Computed values

r2SCAN run on corundum-type Mg4Ta2O9, geometry: r2SCAN-rVV10 (remark: of the electrons alone, at long wavelengths) finished: refractive index = 1.90, birefringence = 0.0200
HSE06, on the structure from r²SCAN+U, of the electrons alone, at long wavelengths run on FeV3O8 [P1] finished: refractive index = 2.645, birefringence = 0.274
HSE06+D3 run on tetragonal ADA (ammonium dihydrogen arsenate) (remark: of the electrons alone, at long wavelengths) finished: refractive index = 1.55, birefringence = 0.0839; vs expt.: refractive index = 1.5777 (at 589 nm, in the basal plane)
r²SCAN+U with independent particles and r²SCAN+U's gap, at 589 nm run on perovskite rubidium manganese fluoride, using the r2SCAN+U-optimized structure finished: refractive index = 1.55, birefringence = 0.000; vs expt.: refractive index = 1.459
r²SCAN+rVV10 run on indium phosphide (remark: of the electrons alone, at long wavelengths) finished: refractive index = 3.10, birefringence = 0.000; vs expt.: refractive index = 3.1
r2SCAN run on B1 lead sulfide, geometry: r2SCAN-rVV10 (remark: of the electrons alone, at long wavelengths) finished: refractive index = 3.79, birefringence = 0.000; vs expt.: refractive index = 4 (at 1000 nm)
r2SCAN run on K4Al3Si3O12Cl sodalite finished: refractive index = 1.484